First-principles data

CsBr3 (caesium tribromide) (Pnma) was studied in r2SCAN+rVV10, where its formation energy equals -1.10 eV/atom. In experiments on it, the formation enthalpy is -432.6 kJ/mol (298.15 K, National Bureau of Standards evaluation of measurements).
SrGaSbSe4 (Ama2) was studied in r2SCAN+rVV10, where its formation energy equals -1.00 eV/atom.
Within r2SCAN meta-GGA, LiRhB (Fddd) is found to have a formation energy of -0.32 eV/atom.
Within HSE06 hybrid DFT, CaCdSn2O6 (R3) is found to have a formation energy of -1.88 eV/atom.
Within r2SCAN meta-GGA, PtSc2N2 (I4/mmm) is found to have a formation energy of -1.71 eV/atom.
Ba3B2C4N4 (C2/m) was studied in r2SCAN+rVV10, where its formation energy equals -0.48 eV/atom.
Tl2Pb(SeO4)2 (R-3m) was studied in r2SCAN+rVV10, where its formation energy equals -1.02 eV/atom.
Within r2SCAN meta-GGA, SrGdAu2Ge2 (P-3m1) is found to have a formation energy of -0.81 eV/atom.
Sc(OH)2Br (P21/m) was studied in r2SCAN+rVV10, where its formation energy equals -2.07 eV/atom.
Within r2SCAN meta-GGA, PbGe2 (I41/amd) is found to have a formation energy of 0.21 eV/atom.
BeSO4 (anhydrous beryllium sulfate) (I-4) was studied in r2SCAN+rVV10, where its formation energy equals -2.02 eV/atom. Experiment gives it a formation enthalpy of -288.05 kcal/mol (α, 298 K).
TaOs2Be (Fm-3m) was studied in r2SCAN meta-GGA, where its formation energy equals -0.25 eV/atom.
La3Ge3I2 (C2/m) was studied in r2SCAN+rVV10, where its formation energy equals -1.22 eV/atom.
Within r2SCAN meta-GGA, CsTl2F7 (I4/mmm) is found to have a formation energy of -2.16 eV/atom.
Be2MnI6 (Ibam) was studied in r2SCAN+U, where its formation energy equals -0.71 eV/atom.
Within r2SCAN+U, Ba2CoGeO6 (P21) is found to have a formation energy of -2.19 eV/atom.
Within GGA-PBEsol, Mg3CdO4 (Pm-3m) is found to have a formation energy of -2.26 eV/atom.
Within r2SCAN+rVV10, HgCd2F6 (P-3m1) is found to have a formation energy of -2.23 eV/atom.
Within r2SCAN meta-GGA, HfZrF8 (P-4) is found to have a formation energy of -4.00 eV/atom.
CeThO4 (R-3m) was studied in r2SCAN meta-GGA, where its formation energy equals -3.95 eV/atom.
LaSbN2 (P212121) was studied in r2SCAN+rVV10, where its formation energy equals -0.72 eV/atom.
Within HSE06 hybrid DFT, Au2S (digold sulfide) (Pn-3m) is found to have a formation energy of -0.14 eV/atom.
ZrB (zirconium monoboride) (Pnma) was studied in GGA-PBE, where its formation energy equals -0.69 eV/atom.
CuPS4 (C2/c) was studied in r2SCAN+rVV10, where its formation energy equals -0.20 eV/atom.